crystal & symmetry & case & method & remark & result & expt. \\
\hline
Sc2CrZrGe4Se12 & C2 & (110) surface & r²SCAN+rVV10 & perhaps lowered by a distortion & surface energy γ 0.3 J/m^2 & - \\
K3PbMn2Cl9 & P-3m1 & - & r²SCAN+U+rVV10 & - & CBM effective mass 1.60 m₀ & - \\
Zr$_{3}$Cu$_{4}$Si$_{2}$ & #189 & - & HSE06 & - & average volume per atom 16 Å³ per atom & volume = 15.55 Å³/atom (diffraction) \\
half-Heusler titanium nickel tin & - & (100)-oriented surface, terminated by a half layer of Ni, with TiSn beneath, from the bulk band edges & r2SCAN & - & conduction band minimum below the vacuum level 3.9 eV & - \\
ordered In$_{0.75}$Ga$_{0.25}$ & #44 & - & r2SCAN & - & electronic density of states at the Fermi level N(E$_{F}$) 0.44 per eV per atom & - \\
CsNb$_{6}$S$_{8}$ & #147 & - & r2SCAN & - & λ at the reflectance dip 610 nm; reflectivity at the dip 40 % & - \\
film of monoclinic TaSe$_{3}$(001) on cubic AlP(110) & - & - & r²SCAN+rVV10 & this method failed a lab check: work of separation & work of separation 0.459 J/m^2 & - \\
Sr$_{2}$ThLi$_{2}$S$_{5}$ & #12 & - & SG4 & - & lowest zone-center optical phonon frequency (negative if imaginary) 69.26 cm^-1 & - \\
RbU(PO$_{4}$)$_{2}$ & #164 & - & HSE06 & - & calculated smallest direct gap 4.03 eV & - \\
β-silicon nitride & #176 & complex formed by Hf substituting for Si and Hf substituting for Si & HSE06 & some electrons of Hf_Si–Hf_Si(-3) may be the host's own; some electrons of Hf_Si(-2) may be the host's own & association energy (Hf$_\text{Si}^{2-}$ + Hf$_\text{Si}^{1-}$ → (Hf$_\text{Si}$-Hf$_\text{Si}$)$^{3-}$, positive if bound) -0.04 eV & - \\
V$_{2}$RhIr$_{5}$ & #38 & - & r2SCAN & metallic, and in good metals electrons carry most of the heat & K/μ 1.77; longitudinal sound velocity 5.80 km s⁻¹; transverse sound velocity 3.29 km s⁻¹; average sound speed v$_{avg}$ 3.66 km s⁻¹; T$_{Debye}$ 455 K; lower limit of lattice thermal conductivity 1.2 W m-1 K-1 & - \\
Ba4Ti3O10 & Fmm2 & - & r2SCAN & signs depend on the cell's orientation & second-order NLO tensor element d$_{33}$ 12.9 pm/V; second-order NLO tensor element d$_{32}$ 6.56 pm/V; second-order NLO tensor element d$_{31}$ 2.91 pm/V & - \\
interface of InGaAs (In fraction 0.875) with Al$_{0.6875}$Ga$_{0.3125}$As$_{0.6875}$Sb$_{0.3125}$ grown on In$_{0.375}$Al$_{0.625}$As(001) & - & - & HSE06 with spin–orbit coupling & - & CBO (Al$_{0.6875}$Ga$_{0.3125}$As$_{0.6875}$Sb$_{0.3125}$ relative to In$_{0.875}$Ga$_{0.125}$As) 1.04 eV; VBO (In$_{0.875}$Ga$_{0.125}$As relative to Al$_{0.6875}$Ga$_{0.3125}$As$_{0.6875}$Sb$_{0.3125}$) 0.180 eV; calculated band gap E$_{g}$ of In$_{0.875}$Ga$_{0.125}$As 0.376 eV; calculated band gap E$_{g}$ of Al$_{0.6875}$Ga$_{0.3125}$As$_{0.6875}$Sb$_{0.3125}$ 1.60 eV & - \\
Na$_{3}$FeO$_{3}$ & #9 & - & r²SCAN+U & - & crystallographic density D$_{x}$ 3.00 g cm⁻³; E$_{compound}$ − E$_{competing}$ phases 7 meV per atom & - \\
AgInSeS & #9 & N substituting for Se & r²SCAN+rVV10 with HSE06 band edges & - & spectral width of the emission at T = 300 K (e⁻ capture, initial q = 0) 0.22 eV & - \\
ordered Sr$_{0.75}$Ca$_{0.25}$O & #221 & interstitial Mg & the study of a defect (r²SCAN, against HSE06's band edges) & - & defect formation energy at mid-gap under the most favorable growth conditions 0.89 eV; interstitial formation energy at mid-gap (elemental reference) 0.78 eV & - \\
YSc2Mg5 & I4/mmm & - & r2SCAN & - & CIELAB lightness L* 81; color coordinate a* -3; CIE b* 0.00; CIELAB chroma C* 3 & - \\
CuMnTeO$_{6}$ & #33 & - & r²SCAN+U & - & largest altermagnetic band splitting 0.12 eV; average AM spin splitting 0.014 eV; stabilization energy of the best altermagnetic state over the best non-altermagnetic state 1.2 meV per magnetic atom & - \\
Cu$_{2}$MgSiSe$_{3}$S & #8 & Se vacancy, under growth conditions most conducive to the defect, on the 2a site at (0.64, 0, 0.23) & r²SCAN with HSE06 band edges & - & defect formation energy with E$_{F}$ halfway between the VBM and CBM 2.42 eV & - \\
Ta$_{3}$ReRu & #123 & - & r2SCAN & - & shortest Ta–Re bond length 2.73 Å; shortest Ta–Ru bond length 2.74 Å; NN Ta–Ta separation 2.84 Å & - \\
Ba$_{6}$ThO$_{8}$ & #225 & - & r2SCAN & - & ion-clamped dielectric constant (r²SCAN) 3.57 & - \\
Ta$_{3}$WS$_{8}$ & #44 & - & r²SCAN+rVV10 & - & net spin moment 0.0 μ_B/atom & - \\
CoSnO3 & R3c & at 600 K & r²SCAN+U & - & median mean free path of heat carriers 32 nm; median v$_{g}$ (heat carriers) 3.4 km s⁻¹; median relaxation time of heat-carrying phonons 8.6 ps & - \\
A15 Ta$_{3}$Au & #223 & Ge substituting for Au, 1/8 substitution & PET-OMat-S (machine-learned potential) & - & substitution energy E$_{sub}$ -0.6 eV & - \\